r2SCAN predicts that AgLaOSe (P4/nmm, tetragonal) has an isochoric heat capacity (50 K) of 38.0 J/(mol K), an isochoric heat capacity (100 K) of 64.8 J/(mol K), an isochoric heat capacity (200 K) of 85.2 J/(mol K), an isochoric heat capacity (298 K) of 92.0 J/(mol K), an isochoric heat capacity (600 K) of 97.6 J/(mol K) and an isochoric heat capacity (1000 K) of 98.8 J/(mol K).
r2SCAN gives Ba8Zr3Sb4O24 (I4/mmm) an isochoric heat capacity (50 K) of 164 J/(mol K), an isochoric heat capacity (100 K) of 390 J/(mol K), an isochoric heat capacity (200 K) of 659 J/(mol K), an isochoric heat capacity (298 K) of 788 J/(mol K), an isochoric heat capacity (600 K) of 916 J/(mol K) and an isochoric heat capacity (1000 K) of 952 J/(mol K).
r2SCAN gives AgAlP₂S₆ (Fdd2, orthorhombic) an isochoric heat capacity (50 K) of 58 J/(mol K), an isochoric heat capacity (100 K) of 116 J/(mol K), an isochoric heat capacity (200 K) of 182 J/(mol K), an isochoric heat capacity (298 K) of 211 J/(mol K), an isochoric heat capacity (600 K) of 238 J/(mol K) and an isochoric heat capacity (1000 K) of 245 J/(mol K).
r2SCAN+rVV10 gives C10H22MgO2 (C2/c) an isochoric heat capacity (50 K) of 66 J/(mol K), an isochoric heat capacity (100 K) of 133 J/(mol K), an isochoric heat capacity (200 K) of 217 J/(mol K), an isochoric heat capacity (298 K) of 287 J/(mol K), an isochoric heat capacity (600 K) of 486 J/(mol K) and an isochoric heat capacity (1000 K) of 640 J/(mol K).
r2SCAN predicts that LaO₂Rb (R3̄m, rhombohedral) has an isochoric heat capacity (50 K) of 28.4 J/(mol K), an isochoric heat capacity (100 K) of 56.0 J/(mol K), an isochoric heat capacity (200 K) of 81.6 J/(mol K), an isochoric heat capacity (298 K) of 90.4 J/(mol K), an isochoric heat capacity (600 K) of 97.2 J/(mol K) and an isochoric heat capacity (1000 K) of 98.8 J/(mol K).
r2SCAN gives B₂Ba₂CaS₆ (C2/m, monoclinic) an isochoric heat capacity (50 K) of 80 J/(mol K), an isochoric heat capacity (100 K) of 147 J/(mol K), an isochoric heat capacity (200 K) of 205 J/(mol K), an isochoric heat capacity (298 K) of 230 J/(mol K), an isochoric heat capacity (600 K) of 260 J/(mol K) and an isochoric heat capacity (1000 K) of 268 J/(mol K).
r2SCAN+rVV10 predicts that 2H-S₂W has an isochoric heat capacity (50 K) of 9.6 J/(mol K), an isochoric heat capacity (100 K) of 26.4 J/(mol K), an isochoric heat capacity (200 K) of 52.2 J/(mol K), an isochoric heat capacity (298 K) of 63.0 J/(mol K), an isochoric heat capacity (600 K) of 71.7 J/(mol K) and an isochoric heat capacity (1000 K) of 73.5 J/(mol K). When it is measured, the heat capacity is 63.84 J/(mol K) (298.15 K, evaluated compilation).
r2SCAN predicts that CdSnGeAsP (P1) has an isochoric heat capacity (50 K) of 45.5 J/(mol K), an isochoric heat capacity (100 K) of 81.0 J/(mol K), an isochoric heat capacity (200 K) of 109.0 J/(mol K), an isochoric heat capacity (298 K) of 117.0 J/(mol K), an isochoric heat capacity (600 K) of 122.5 J/(mol K) and an isochoric heat capacity (1000 K) of 124.0 J/(mol K).
r2SCAN+rVV10 predicts that Br₆PdSe₂ (P1̄, triclinic) has an isochoric heat capacity (50 K) of 115.2 J/(mol K), an isochoric heat capacity (100 K) of 171.0 J/(mol K), an isochoric heat capacity (200 K) of 206.1 J/(mol K), an isochoric heat capacity (298 K) of 216.0 J/(mol K), an isochoric heat capacity (600 K) of 222.3 J/(mol K) and an isochoric heat capacity (1000 K) of 224.1 J/(mol K).
r2SCAN+U gives BaV6O11 (Cmcm) an isochoric heat capacity (50 K) of 34 J/(mol K), an isochoric heat capacity (100 K) of 117 J/(mol K), an isochoric heat capacity (200 K) of 266 J/(mol K), an isochoric heat capacity (298 K) of 344 J/(mol K), an isochoric heat capacity (600 K) of 418 J/(mol K) and an isochoric heat capacity (1000 K) of 437 J/(mol K).
r2SCAN+rVV10 predicts that C18H14CuN8 (P-1) has an isochoric heat capacity (50 K) of 115 J/(mol K), an isochoric heat capacity (100 K) of 205 J/(mol K), an isochoric heat capacity (200 K) of 328 J/(mol K), an isochoric heat capacity (298 K) of 430 J/(mol K), an isochoric heat capacity (600 K) of 660 J/(mol K) and an isochoric heat capacity (1000 K) of 812 J/(mol K).
r2SCAN+rVV10 predicts that luzonite-type In₀.₂₅Ga₀.₇₅As has an isochoric heat capacity (50 K) of 14.6 J/(mol K), an isochoric heat capacity (100 K) of 30.4 J/(mol K), an isochoric heat capacity (200 K) of 43.2 J/(mol K), an isochoric heat capacity (298 K) of 46.6 J/(mol K), an isochoric heat capacity (600 K) of 49.0 J/(mol K) and an isochoric heat capacity (1000 K) of 49.6 J/(mol K).